Simulation summary

According to DFT (PBE), CoPt2Be (P4/mmm) has a largest atomic moment of 2.05 μB, a magnetisation of 0.56 T, a size of the spin polarisation at Fermi level of 42 % and a lead of parallel spins over the best other order of 35 meV per magnetic atom. At the DFT (r2SCAN) level, Ba1 Cs1 O6 U1 Zr1 (P-42_1m) shows a largest atomic moment of 0.91 μB, a magnetisation of 0.00 T and a lead of parallel spins over the best other order of -9 meV per magnetic atom. At the r²SCAN+rVV10 level, Fe1 O1 (I-4m2) shows a largest atomic moment of 3.05 μB, a magnetisation of 0.00 T and a lead of parallel spins over the best other order of -33 meV per magnetic atom. Experiment gives Fe1 O1 (Fm-3m) an ordered moment of 4.03 μB (for Fe, for the composition Fe₀.₉₉O, at 8 K, by neutron diffraction, on a powder). According to DFT (r2SCAN), Ba2 La1 O6 Ru1 (P1) has a largest atomic moment of 1.56 μB, a magnetisation of 0.00 T and a lead of parallel spins over the best other order of -15 meV per magnetic atom. As measured, Ba2 La1 O6 Ru1 (P-1) has an ordered moment of 1.96 μB (powder, for Ru, neutron diffraction).